DFT results

PET-OMAD-S (machine-learned potential) gives SnIr<sub>3</sub>Ti<sub>3</sub>Li<sub>3</sub>Si<sub>2</sub> in Imm2 (under biaxial strain of +0.75% in the (100) plane) a strain energy of 1.422 meV/atom and an average in-plane normal stress (+ tensile, − compressive) of 2.208 GPa. r²SCAN predicts that SnNb<sub>4</sub>C<sub>2</sub>Sb in P-6m2 has a density of electronic states at ε<sub>F</sub> of 0.53 per eV per atom. r2SCAN+U predicts that Ti<sub>5</sub>Li<sub>7</sub>O<sub>12</sub> in P1 has an average volume per atom of 9.1 Å3/atom. r2SCAN with HSE06 band edges gives Ni<sub>2</sub>Si deposited on InGaP<sub>2</sub>(001) (remark: this method failed a lab check: a barrier's change between two contacts on one III–V crystal; this method failed a lab check: a barrier's change between two nitrides or other such compounds on Si or Ge) a Φ<sub>Bn</sub> of 0.95 eV and a Φ<sub>Bp</sub> of 0.79 eV. HSE06 predicts that AlKSb in C2/m has an average electron effective mass of 0.32 mₑ. In experiments on Al4SiC4 (P63mc), the volume is 11.20 Å³/atom (298 K, diffraction). r²SCAN gives Al<sub>4</sub>SiC<sub>4</sub> in Pnma an average volume per atom of 11.2 Å3/atom. r2SCAN+rVV10 predicts that Cs5AlH8 in I-4 has a valence-band hole effective mass within the ab plane of 12 mₑ and a hole effective mass along c of 5.4 mₑ. r2SCAN+rVV10 with HSE06 band edges gives a Ba<sub>Rb</sub> center in AgRb<sub>2</sub>As<sub>3</sub>Se<sub>6</sub> in P2<sub>1</sub>/c (4e (0.28, 0.63, 0.61)) (remark: further charges may be stable) a number of unpaired spins in charge state +1 of 0.00 and a number of unpaired spins in charge state 0 of 1. r²SCAN gives SnRh<sub>2</sub>La in Pmmn a V<sub>zz</sub>(La) of -13.0 ×10²¹ V/m², an EFG asymmetry parameter η at the La site of 0.33, a magnitude of the La quadrupole coupling constant of 65.0 MHz, a maximum lanthanum nuclear quadrupole resonance (NQR) frequency of 13.8 MHz, a V<sub>zz</sub>(Rh) of 8.13 ×10²¹ V/m² and an EFG asymmetry parameter η at the Rh site of 0.52. r2SCAN and r2SCAN+rVV10 predicts that La2TeS2 in P-3m1 has a total (electronic + ionic) dielectric constant of 14.8. r2SCAN+rVV10 with HSE06 band edges gives Cs2PtCl6(111) with a BaF2(111) overlayer a VBO (BaF<sub>2</sub> relative to Cs<sub>2</sub>PtCl<sub>6</sub>) of -1.51 eV and a CBO (BaF<sub>2</sub> relative to Cs<sub>2</sub>PtCl<sub>6</sub>) of 4.17 eV. HSE06 predicts that Sn<sub>3</sub>Ti<sub>2</sub>O<sub>10</sub> in Cmm2 has a calculated VBM–CBM gap of 3.59 eV. PBEsol predicts that Zn<sub>3</sub>Mg<sub>2</sub>S<sub>2</sub>Te<sub>3</sub> in R3m has an average electron effective mass of 0.17 mₑ. r²SCAN gives RuNiMo<sub>2</sub> in Pmmn a net magnetization of 0.00 μB per atom. WC predicts that Cu<sub>3</sub>Li in Pm-3m (+2.4% shear, axes [110] and [001]) has a D(E) averaged from about 0.2 eV below to about 0.2 eV above E<sub>F</sub> of 0.345 states/eV per atom. r2SCAN+U gives Mn<sub>3</sub>O<sub>10</sub>Se<sub>3</sub> in C2/m a modulus of rigidity (G) of 24.2 GPa, a Young's modulus (Y) of 61.5 GPa, a Poisson's ratio of 0.27, a density of 4.18 g/cm^3, a B of 40.3 GPa and an A<sub>U</sub> of 0.75. r2SCAN+rVV10 predicts that C12H10CuN2O6 in Cc has a splitting between the top valence band and the next same-spin band of 0.11 eV. PBEsol+DMFT predicts that a Te<sub>i</sub> (q = 0) center in MnTe<sub>2</sub>S<sub>6</sub> in C2/m (simulation box of 27 atoms) has a largest long-lived d-shell local moment in the paramagnetic state of 4.068 μB and a largest instantaneous d-shell magnetic moment of 4.173 μB. r2SCAN+SOC predicts that In<sub>2</sub>Ba in P6/mmm has a D(E) averaged from about 0.4 eV below to about 0.4 eV above E<sub>F</sub> of 0.605 states/eV per atom. Boltzmann equation in r2SCAN predicts that Mg2SnSiP4 in I-4 has a relative coherence contribution to the lattice thermal conductivity at 300 K (BTE, r2SCAN) of 0.51 %, a ratio of largest to smallest principal lattice thermal conductivity at 300 K from the phonon Boltzmann equation at the r²SCAN level of 1.03, a lowest principal lattice thermal conductivity at 300 K from the phonon Boltzmann equation with r2SCAN force constants of 16.59 W/(m K), an average relative linewidth ⟨Γ/ω⟩ at 300 K from the r2SCAN phonon Boltzmann equation of 0.60 % and an average κ<sub>L</sub> (r2SCAN, 300 K) of 16.9 W/(m K). r²SCAN predicts that ZnAuPtMg in I-4m2 has a calculated VBM–CBM gap of 0.00 eV. r²SCAN gives MnRb<sub>2</sub>Br<sub>4</sub> in I4/mmm (remark: not the ground state) a ΔH<sub>f</sub> of -1.79 eV per atom. HSE06 predicts that PbSe<sub>2</sub> in I4/mcm (remark: without spin-orbit coupling) has a calculated VBM–CBM gap of 0.13 eV. r²SCAN gives CdPd<sub>5</sub>Se in P4/mmm a R at λ = 450 nm of 56 %, a R at λ = 550 nm of 58 %, a R at λ = 633 nm of 62 % and a R at λ = 650 nm of 64 %. r2SCAN+rVV10 predicts that C15 YNi<sub>2</sub>(111)/hexagonal AgCoO<sub>2</sub>(0001) (remark: this method failed a lab check: work of separation) has a work of separation of 4.60 J/m². HSE06 + spin-orbit coupling gives conduction-band electrons in KSrAsO<sub>4</sub>·8H<sub>2</sub>O in I4<sub>1</sub>md a thermopower at 600 K for a doping level of 1e+18 cm⁻³ of -503 μV/K, a thermopower at 600 K for a doping level of 1e+19 cm⁻³ of -307 μV/K and a thermopower at 600 K for a doping level of 1e+20 cm⁻³ of -132 μV/K. HSE06 gives Al(HPO<sub>4</sub>)(H<sub>2</sub>PO<sub>4</sub>)·H<sub>2</sub>O in P2<sub>1</sub>/c a calculated monolayer energy gap of 7.12 eV. r2SCAN + spin-orbit coupling predicts that Cd4OS3 in Pmn21 (remark: The undoped crystal's own electrons and holes change the coefficient by 10 μV/K or more up to 10¹⁸ per cm³ at 900 K, and the second set's often at heavier doping and lower temperature too. Those values hang on the gap, and on giving electrons and holes the same relaxation time. r2SCAN usually makes a gap too narrow. HSE06 gives these bands a gap of 1.77 eV) has an intrinsic thermopower at 600 K with a scattering rate proportional to the density of states of -934 μV/K and an intrinsic thermopower at 900 K with a scattering rate proportional to the density of states of -609 μV/K. r²SCAN predicts that AlMg<sub>2</sub> in C2/m has a V<sub>zz</sub>(Al) of -0.75 ×10²¹ V/m², an EFG asymmetry parameter η at the Al site of 0.02, a magnitude of the Al quadrupole coupling constant of 2.66 MHz and a maximum aluminum nuclear quadrupole resonance (NQR) frequency of 0.796 MHz. r2SCAN+rVV10 predicts that Ag<sub>5</sub>YBa<sub>2</sub>Se<sub>6</sub> in C2/m has an average electron effective mass of 0.61 mₑ. r2SCAN+rVV10 with HSE06 band edges gives F-43m BeTe(100) on F-43m CuBr(100), fit 2 (remark: not checked against measurements) a VBO (BeTe relative to CuBr) of 0.16 eV and a CBO (BeTe relative to CuBr) of 0.36 eV. r²SCAN gives the (20-1) surface of Ti8C4O3 in C2/m (remark: on the Ti4C3 side of (20−1), next to Ti) a r2SCAN NH<sub>3</sub>* dissociation barrier of 0.87 eV, a r2SCAN NH<sub>3</sub>(g) dissociative chemisorption barrier of 0.01 eV, a r2SCAN final-state (FS) energy of NH<sub>3</sub> split into neighbouring adsorbates of -1.79 eV and a r2SCAN saddle-point energy for NH<sub>3</sub> dissociation of 0.007 eV.